γ-Ge3N4 (Fd-3m) / r2SCAN+D4 / length of lattice vector a: 8.193 angstrom; vs measured: a = 8.213 Å (powder, X-ray diffraction)
BN (F-43m), Mg on B's site next to Si on B's site / r2SCAN / transition level ε(0/1+) measured from the VBM: -0.09 eV
Al3BC(20-21) (P6_3/mmc) / r2SCAN (remark: may be polar) / γ_surf: 1.98 J/m^2
Ag3VO4 (silver orthovanadate) (Pmn2_1) / r2SCAN / conduction-band effective mass along a: 0.95 m0 / electron effective mass along c: 1.1 m0 / me*[010]: 1.2 m0
AlGaN2 (Pna2_1), neutral vacancy on the N sublattice / r2SCAN / vacancy-induced Δμ_tot: 1 Bohr magnetons
Ni7SnAs2 (I4/mmm) / r2SCAN / distance between the nearest nickel and arsenic atoms: 2.31 angstrom / Ni–Ni nearest-neighbor distance: 2.61 angstrom / distance between the nearest nickel and tin atoms: 2.61 angstrom
MnSn2Te3 (Pnma) / HSE06 / calculated electronic band gap: 0.86 eV
KSbO3 (potassium metaantimonate) (R-3) / r2SCAN / theoretical density: 4.50 g cm⁻³ / formation energy with respect to competing phases: 6 meV atom⁻¹ / E_coh: 4.16 eV/atom
ZnCd2MgO4 (Imma), at 300 K / r2SCAN / lattice thermal conductivity along the a axis: 5.3 W/m·K / lattice thermal conductivity along the b axis: 5.0 W/m·K / κph ∥ c: 4.7 W/m·K
CdCl2-type nickel diiodide (R-3m) / r2SCAN+U+rVV10 / mean atomic volume: 29.9 A^3/atom
nickel fluoride (101)/germanium selenide (100) / r2SCAN+rVV10 / work of separation: 0.368 J/m^2 / closest atomic contact across the interface: 2.59 angstrom / interface dipole Δ: 0.276 eV
SrLi4P2 (R-3m) / HSE06 / calculated electronic band gap: 1.65 eV
ScPd4Au (Cmmm) / r2SCAN / bulk resistivity times mean free path along the axis where the product is largest: 22.1 ×10⁻¹⁶ Ω m²
TmAsSe (Pnma) / r2SCAN / C44: 91.7 GPa / C55: 43.7 GPa / C66: 43.8 GPa
rhenium (10-10)/barium oxide (100) / r2SCAN+rVV10 / closest atomic contact across the interface: 1.95 angstrom / interface dipole Δ: 3.90 eV
AlLiB14 (Imma) / r2SCAN / bulk modulus: 200 GPa